Simulation summary

HeSr3Al2O6 (I4/mmm) was studied in r2SCAN+U ΔSCF, scaled to measurement, where its predicted lowest Ce³⁺ 4f → 5d excitation energy equals 2.89 eV.
Within PBEsol ΔSCF, scaled to measurement, CaSbF5 (Cc) is found to have a predicted lowest Ce³⁺ 4f → 5d excitation energy of 4.33 eV.
Ba3CaMgSi2N6 (P-1) was studied in r2SCAN+U ΔSCF, scaled to measurement, where its predicted lowest Ce³⁺ 4f → 5d excitation energy equals 1.59 eV.
Within PBEsol ΔSCF, scaled to measurement, Al4Gd3Si2O4N7 (P4bm) is found to have a predicted lowest Ce³⁺ 4f → 5d excitation energy of 2.55 eV.
LaCl3 (Cmcm) was studied in r2SCAN+U ΔSCF, scaled to measurement, where its predicted lowest Ce³⁺ 4f → 5d excitation energy equals 3.71 eV.
Within r2SCAN+U ΔSCF, scaled to measurement, Nb2Ba2O7 (C2/m) is found to have a predicted lowest Ce³⁺ 4f → 5d excitation energy of 3.62 eV.
GdKO2 (R-3m) was studied in PBEsol ΔSCF, scaled to measurement, where its predicted lowest Ce³⁺ 4f → 5d excitation energy equals 2.49 eV.